First-principles data

compound & space group & case & functional & theoretical direct gap Eg,dir [eV] & measured \\
\hline
FrK2NbO4 & I-42m & +3% shear strain between [110] and [001] & DFT (r2SCAN) & 4.256 & - \\
Ga1 Mg2 N4 P1 & Pmn2_1, no. 31 & - & M05 & 5.264 & - \\
Al4As3Sb & Pmm2 & at 4.5 GPa & hybrid DFT (HSE06) & 1.404 & - \\
Ag1 O4 P1 Zn1 & I-4, no. 82 & biaxial ε∥ = -1.6%, (001) plane & DFT-PBEsol & 2.270 & - \\
HgPbZnCdS4 & Cm & - & DFT-PBEsol & 1.398 & - \\
SiO2 & P6222 & -1.2% uniaxial strain along [0001] & M05-2X & 10.98 & unstrained SiO2 (P42/mnm): optical gap = 8.75 eV (single crystal, 290 K, optical absorption threshold) \\
Cu1 La2 Li1 O2 S2 & P-4m2, no. 115 & (100) in-plane biaxial strain of +1.6%, no out-of-plane cell relaxation & GW (G0W0@HSE06) & 3.445 & - \\
BaNiO3 & P63mc & +2.4% uniaxial strain along [1-100] & HISS+SOC & 3.700 & - \\